Computed values

Formula	Space group	System	Functional	Remark	Result	experimental value
Ba₃Ti₃O₆(BO₃)₂	P-62m, hexagonal	-	PBE	-	D_calc 4.88 g/cc; energy above the convex hull of competing phases 27 meV atom⁻¹; cohesive energy per atom 6.52 eV atom⁻¹	-
antifluorite Be2B	Fm-3m	-	PBE	-	volume per atom 8.0 A^3/atom	volume = 8.49 Å³/atom (diffraction)
Co₃Be₂P	P-3m1, trigonal	-	r2SCAN	-	D_calc 7.00 g/cc; energy above the convex hull of competing phases 5 meV atom⁻¹; cohesive energy per atom 4.58 eV atom⁻¹; DOS at E_F 0.30 per eV per atom	-
CsCl-type MgAu	-	-	r2SCAN	-	DOS near E_F (about ±0.2 eV) 0.269 states/eV per atom; average Fermi velocity 14.05 10⁵ m/s; Voigt–Reuss–Hill shear modulus 32.55 GPa; E_Hill 87.36 GPa; C11 111.0 GPa; C12 82.71 GPa	-
diamond cubic Si	Fd-3m	(111) surface, 15.8 Å film, hydrogen-capped	PBEsol	-	E_vac − E_VBM 4.71 eV	-
cubic InP	F-43m, cubic	-1.5% [001] uniaxial strain	PBEsol	without LO-TO splitting	highest optical phonon frequency at Γ 298 cm-1	unstrained InP (zincblende, F-43m): highest zone-centre phonon = 308.2 cm⁻¹ (4.2 K, quoted from earlier work)
CdHg₃Se₄	P-43m, cubic	-	PBEsol	-	Voigt–Reuss–Hill shear modulus 14.28 GPa; E_Hill 39.24 GPa; maximum zone-centre phonon frequency ω_max of the modelled cell 177.0 cm-1; mixing energy relative to HgSe and CdSe in the F-43m structure 3.278 meV atom⁻¹; Poisson's ratio (Hill) 0.373; polycrystalline longitudinal sound velocity 3.084 km/s	-
Nb₂Mo₃	R-3m, rhombohedral	-	BLYP	-	volume per atom 17.3 A^3/atom	-